Simulation summary

Sr3LaFe2Ta2O12 [No. 1] was studied in r2SCAN+U, where its volume equals 13 Å³/atom.
Experimentally, TiF2 (Fm-3m) has a volume of 11.42 Å³/atom (diffraction). titanium difluoride (TiF2) [No. 160] was studied in rVV10, where its volume equals 12 Å³/atom.
Within DFT (r2SCAN), Ba2TiSnO6 [No. 123] (+1.5% [001] uniaxial strain) is found to have a volume of 14 Å³/atom.
Within r2SCANh, Li3ZrNbTe2O12 [P1] is found to have a volume of 11 Å³/atom.
CsPaO3 [Pm-3m] was studied in DFT (r2SCAN), where its volume equals 17 Å³/atom.
trinickel aluminide (Ni3Al) [No. 59] was studied in DFT (r2SCAN), where its volume equals 11 Å³/atom.
KHg2AlO4 [No. 13] was studied in DFT (r2SCAN), where its volume equals 18 Å³/atom.
Ac4MgCr3O12 [No. 2] was studied in r2SCAN+U, where its volume equals 12 Å³/atom.
Y3Si2Te2 [No. 187] was studied in r2SCAN+rVV10, where its volume equals 25 Å³/atom.
C14H14IN3 [No. 2] was studied in r2SCAN+rVV10, where its volume equals 10 Å³/atom.
In experiments on C5H9N3S (P-1), the volume is 10.62 Å³/atom (298 K, diffraction). Within r2SCAN+rVV10, C5H9N3S [No. 2] is found to have a volume of 10 Å³/atom.
Within DFT-PBEsol, SnSi8C [No. 160] is found to have a volume of 19 Å³/atom.